Computed values

PBEsol run on LaZnAs2(100) surface [P4/nmm], 6.1 Å film finished: workfunction = 3.94 eV
r2SCAN run on AlIrO4(100) surface [Cmmm], outermost layer O, subsurface AlIrO2 finished: workfunction = 7.12 eV
WC run on V3Mo(100) surface [Immm], 9.0 Å film finished: workfunction = 4.00 eV
r2SCAN run on Th2Al [I4/mcm], (310) surface finished: workfunction = 3.35 eV
r2SCAN run on TaFe2Ru9Ga2Al4(001) surface [C2/m] finished: workfunction = 4.62 eV
r2SCAN run on MgAl2Si2(10-10) surface [P-3m1], outermost layer Mg, subsurface AlSi finished: workfunction = 3.63 eV
r2SCAN+rVV10 run on HgIn4Te2Se(100) surface [P2/m], outermost layer HgSe, subsurface 2 In finished: workfunction = 4.72 eV
r2SCAN run on C54 TiSi2(001) surface finished: workfunction = 3.60 eV [observed: TiSi2 (Fddd): work function = 4.53 eV (photoemission in ultrahigh vacuum)]
r2SCAN+rVV10 run on Nd2N(10-14) surface [R-3m] finished: workfunction = 2.85 eV
r2SCAN run on TaV2W3(110) surface [P4/mmm], 8.8 Å film finished: workfunction = 4.84 eV
r2SCAN run on Sc3Cu4Ge4(001) surface [Immm], outermost layer ScGe2, subsurface Sc finished: workfunction = 4.68 eV
r2SCAN run on Sc3Pd2In3(10-10) surface [P-62m] finished: workfunction = 4.01 eV